{"formula": "tetragonal ordered Hg0.5Cd0.5I2", "sg": "P-4m2", "xc": "HSE06 hybrid DFT", "calculated band-gap energy [eV]": 2.4}
{"formula": "cubic lanthanum aluminate", "observed": "LaAlO3 (rhombohedral perovskite, R-3c): band gap 5.5 eV (single crystal, 300 K, VUV optical absorption)", "xc": "DFT (PBEsol)", "calculated band-gap energy [eV]": 3.4}
{"formula": "beta-gallium oxide", "case": "biaxially strained by +3% in the (001) plane", "observed": "unstrained Ga2O3 (C2/m): band gap 4.9 eV (direct)", "xc": "DFT (PBEsol)", "calculated band-gap energy [eV]": 1.8}
{"formula": "CaGaGeH", "sg": "P3m1", "xc": "GLLB-SC", "calculated band-gap energy [eV]": 1.1}
{"formula": "perovskite sodium antimonate", "observed": "NaSbO3 (ilmenite, R-3): band gap 3.6 eV", "xc": "HSE06 hybrid DFT", "calculated band-gap energy [eV]": 3.0}
{"formula": "monoclinic KSb5S8", "sg": "Pc", "observed": "optical gap 1.82 eV (crystalline)", "xc": "r²SCAN+rVV10", "calculated band-gap energy [eV]": 1.8}
{"formula": "YSc6NI12", "sg": "R-3", "xc": "r²SCAN+rVV10", "calculated band-gap energy [eV]": 0.1}
{"formula": "monoclinic MgCr2HfN4", "sg": "P2/m", "xc": "HSE06 hybrid DFT", "calculated band-gap energy [eV]": 2.3}
{"formula": "orthorhombic Cs2TiCl4", "sg": "Cmcm", "xc": "r2SCAN meta-GGA", "calculated band-gap energy [eV]": 0.9}
{"formula": "trigonal RuCu2Al", "sg": "P-3m1", "case": "at the lattice parameters of AgCu2Al", "xc": "DFT (PBEsol)", "calculated band-gap energy [eV]": 0.0}
{"formula": "cubic zinc sulfide", "observed": "band gap 3.8 eV (sphalerite, p-type)", "xc": "PBE0@PBE", "calculated band-gap energy [eV]": 4.1}
{"formula": "MgZnO2", "sg": "P4/mmm", "case": "+3% shear strain between [001] and [100]", "observed": "Mg0.5Zn0.5O (alloy): band gap 4.5 eV (film, metastable solid solution)", "xc": "AM05+U", "calculated band-gap energy [eV]": 2.4}
{"formula": "Sr2H2BrCl", "sg": "P4mm", "xc": "HSE06@PBE", "calculated band-gap energy [eV]": 5.1}
{"formula": "zinc oxide", "case": "biaxially strained by +2.4% in the (0001) plane", "observed": "unstrained ZnO (P63mc): band gap 3.2 eV (300 K)", "xc": "HSE06@PBE", "calculated band-gap energy [eV]": 2.6}
{"formula": "LiAlS2", "sg": "Pmc21", "xc": "r²SCANh", "calculated band-gap energy [eV]": 4.5}
{"formula": "silver", "case": "thin film exposing the (111) face, t ≈ 12 Å, outermost Ag atoms replaced with Al", "xc": "r2SCAN meta-GGA", "calculated band-gap energy [eV]": 0.0}